SevenNet-0 (machine-learned potential) gives YRhSi (P4/nmm, tetragonal) a B0 of 97 GPa.
r2SCAN gives ScFe4Ga4Al4 (I4/mmm) a B0 of 107 GPa.
r2SCAN predicts that Ba₂SrIn (P4/mmm, tetragonal) has a B0 of 14 GPa.
r2SCAN predicts that Hf₂₄N₂₃ (P31m, trigonal) has a B0 of 270 GPa.
r2SCAN gives Ta₃Ni₂₀B₆ (Fm-3m, cubic) a B0 of 265 GPa.
r2SCAN+rVV10 predicts that C₈H₄N₈ (P2₁, monoclinic) has a B0 of 14 GPa.
r2SCAN gives cubic Laves phase CaNi₂ a B0 of 100 GPa.
r2SCAN gives KTlRe₂O₈ (P1, triclinic) a B0 of 21 GPa.
PBEsol gives Mg₃HgO₄ (P3m1, trigonal) a B0 of 111 GPa.
r2SCAN+rVV10 gives SbC2N2F5 (Cmcm) a B0 of 13 GPa.
r2SCAN predicts that YHfCo₂Zn (Imm2, orthorhombic) has a B0 of 117 GPa.
r2SCAN+rVV10 gives C₁₁H₁₂N₄O₈Zn₂ (P-1, triclinic) a B0 of 25 GPa.
r2SCAN predicts that Ag₂BiAsS₄ (Imma, orthorhombic) has a B0 of 74 GPa.
PET-OMAD-S (machine-learned potential) gives InGa3Al2N6 (C222) a B0 of 176 GPa.
PBEsol gives V₂Mn₃Au (P6₃/mmc, hexagonal) (using the Nb₂Mn₃Au cell parameters) a B0 of 155 GPa.
PET-OMAD-S (machine-learned potential) predicts that scandium orthoaluminate (R3c, rhombohedral) has a B0 of 185 GPa. In the lab, ScAlO3 (Pnma) shows a bulk modulus of 218 GPa (isothermal equation of state from diffraction to 5.2 GPa).